Computed values

- AlHfSc$_{2}$N [P4/mmm]: r2SCAN meta-GGA average Bader volume of Sc 11.5 Å3, average Bader volume of Hf 18.1 Å3, average Bader volume of Al 30.2 Å3, average Bader volume of N 13.2 Å3
- NiPbF$_{6}$ [R$\bar{3}$]: r2SCAN+U per-axis rms displacement of Pb atoms from equilibrium at 0 K 0.032 Å, per-axis rms displacement of Ni atoms from equilibrium at 0 K 0.042 Å, per-axis rms displacement of F atoms from equilibrium at 0 K 0.066 Å
- Sc4AuSnN [Cmcm]: r2SCAN meta-GGA perceptual lightness L* 75, CIE 1976 a* coordinate -5, CIELAB b* 4, chroma C* 7
- AuCuInGaTe3Se [P1]: DFT (PBEsol) crystallographic density D$_{x}$ 6.703 g/cm³, average nearest-neighbor distance ⟨d$_{NN}$⟩ 2.518 Å, a-axis lattice constant 6.096 Å, b 6.106 Å, c 7.394 Å, mean Te–neighbor distance (4 nearest neighbors) 2.674 Å
- KBaB5O9 [P21/c]: DFT (PBEsol) a-axis lattice constant 6.676 Å, b 14.493 Å, c 8.495 Å, lattice angle β 104.61 degrees
- ZnInYLa [F$\bar{4}$3m]: PET-OMat-S (machine-learned potential) compression modulus 51 GPa
- interface between a-Sc$_{0.6}$Si$_{0.4}$O$_{1.03}$N$_{0.44}$ and SiGe$_{3}$: r2SCAN meta-GGA (remark: a learned potential made the glass; this method failed its lab check) dielectric film density 3.230 g/cm³, gate dielectric optical permittivity ε$_{opt}$ 3.908
- WSnS$_{3}$Se [C2/m]: rev-vdW-DF2 cell volume per atom 21.7 A^3/atom
- PuTl$_{5}$Se$_{4}$ [C2/m]: r2SCAN+rVV10 magnetic moment 0.00 μ_B/atom
- CoMn$_{2}$Ge [Imm2], temperature: 600 K: r2SCAN meta-GGA (remark: metallic, and in good metals electrons carry most of the heat; the lattice part leaves out scattering by electrons, so may be too high) lattice thermal conductivity κ$_{L}$ in the a direction 3.6 W m-1 K-1, lattice thermal conductivity along [010] 3.5 W m-1 K-1, lattice part of the thermal conductivity along c 2.8 W m-1 K-1
- UMgB$_{2}$O$_{7}$ [Pbcm]: r2SCAN meta-GGA cell volume per atom 12.9 A^3/atom; vs lab value: volume = 12.82 Å³/atom (diffraction)
- TaLiO$_{3}$ [Pnma], electrons in the conduction band: HSE06 + spin-orbit coupling thermoelectric power at 900 K and a carrier density of 1e+18 cm⁻³ -646 μV/K, thermoelectric power at 900 K and a carrier density of 1e+19 cm⁻³ -448 μV/K, thermoelectric power at 900 K and a carrier density of 1e+20 cm⁻³ -255 μV/K, thermoelectric power at 900 K and a carrier density of 1e+21 cm⁻³ -96 μV/K